DFT results

r²SCAN+rVV10 run on AuCsO in I4/mmm finished: pressure coefficient of the highest-frequency mode = 5.7 cm-1/GPa, Grüneisen parameter of the highest-frequency mode = 0.31, minimum mode Grüneisen parameter for frequencies at or above 50 cm-1 = 0.0, K0 = 30 GPa
r²SCAN+U run on PtCoO₂ delafossite finished: pressure coefficient of the highest-frequency mode = 3.9 cm-1/GPa, Grüneisen parameter of the highest-frequency mode = 1.34, minimum mode Grüneisen parameter for frequencies at or above 50 cm-1 = 0.5, K0 = 254 GPa
r2SCAN run on GaCdSm in P-62m finished: pressure coefficient of the highest-frequency mode = 3.7 cm-1/GPa, Grüneisen parameter of the highest-frequency mode = 1.56, minimum mode Grüneisen parameter for frequencies at or above 50 cm-1 = 1.4, K0 = 71 GPa
r2SCAN run on Cu3InO6 in Cmmm finished: pressure coefficient of the highest-frequency mode = 5.1 cm-1/GPa, Grüneisen parameter of the highest-frequency mode = 1.42, minimum mode Grüneisen parameter for frequencies at or above 50 cm-1 = 0.2, K0 = 188 GPa
r2SCAN run on MnP-type CoP finished: pressure coefficient of the highest-frequency mode = 2.8 cm-1/GPa, Grüneisen parameter of the highest-frequency mode = 1.26, minimum mode Grüneisen parameter for frequencies at or above 50 cm-1 = 1.1, K0 = 199 GPa
r²SCAN+rVV10 run on HfP₂S₆ in Fdd2 finished: pressure coefficient of the highest-frequency mode = 7.9 cm-1/GPa, Grüneisen parameter of the highest-frequency mode = 0.17, minimum mode Grüneisen parameter for frequencies at or above 50 cm-1 = -0.1, K0 = 13 GPa
r2SCAN run on LaNi2As2 in P4/nmm finished: pressure coefficient of the highest-frequency mode = 4.0 cm-1/GPa, Grüneisen parameter of the highest-frequency mode = 1.98, minimum mode Grüneisen parameter for frequencies at or above 50 cm-1 = 0.9, K0 = 124 GPa
r2SCAN run on Ti6Ru7Al16 in Fm-3m finished: pressure coefficient of the highest-frequency mode = 4.9 cm-1/GPa, Grüneisen parameter of the highest-frequency mode = 1.85, minimum mode Grüneisen parameter for frequencies at or above 50 cm-1 = -0.2, K0 = 152 GPa
r2SCAN run on CuGeAsSe in R3m finished: pressure coefficient of the highest-frequency mode = 5.6 cm-1/GPa, Grüneisen parameter of the highest-frequency mode = 1.38, minimum mode Grüneisen parameter for frequencies at or above 50 cm-1 = -1.4, K0 = 70 GPa
r2SCAN run on wolframite-type NbGaO₄ finished: pressure coefficient of the highest-frequency mode = 4.3 cm-1/GPa, Grüneisen parameter of the highest-frequency mode = 1.10, minimum mode Grüneisen parameter for frequencies at or above 50 cm-1 = -1.84, K0 = 211 GPa
r²SCAN+U run on K2NiF4-type NiLa₂O₄ finished: pressure coefficient of the highest-frequency mode = 8.3 cm-1/GPa, Grüneisen parameter of the highest-frequency mode = 1.97, minimum mode Grüneisen parameter for frequencies at or above 50 cm-1 = 0.89, K0 = 159 GPa
r2SCAN run on NaErO2 in C2/c finished: pressure coefficient of the highest-frequency mode = 5.0 cm-1/GPa, Grüneisen parameter of the highest-frequency mode = 0.90, minimum mode Grüneisen parameter for frequencies at or above 50 cm-1 = 0.69, K0 = 103 GPa
r²SCAN+rVV10 run on hexagonal GaTe in P6₃/mmc finished: pressure coefficient of the highest-frequency mode = 5.7 cm-1/GPa, Grüneisen parameter of the highest-frequency mode = 0.45, minimum mode Grüneisen parameter for frequencies at or above 50 cm-1 = 0.32, K0 = 23 GPa [measured: GaTe (C2/m): bulk modulus = 36.1 GPa (high-pressure diffraction)]
r2SCAN run on Sr₆CoC₂N₇ in P2₁2₁2 finished: pressure coefficient of the highest-frequency mode = 5.4 cm-1/GPa, Grüneisen parameter of the highest-frequency mode = 0.16, minimum mode Grüneisen parameter for frequencies at or above 50 cm-1 = 0.12, K0 = 63 GPa
r2SCAN run on Heusler AlNbNi₂ finished: pressure coefficient of the highest-frequency mode = 2.8 cm-1/GPa, Grüneisen parameter of the highest-frequency mode = 1.81, minimum mode Grüneisen parameter for frequencies at or above 50 cm-1 = 1.81, K0 = 198 GPa
r2SCAN run on Fe₄YGe₂ in P4₂/mnm finished: pressure coefficient of the highest-frequency mode = 5.3 cm-1/GPa, Grüneisen parameter of the highest-frequency mode = 2.10, minimum mode Grüneisen parameter for frequencies at or above 50 cm-1 = 0.76, K0 = 120 GPa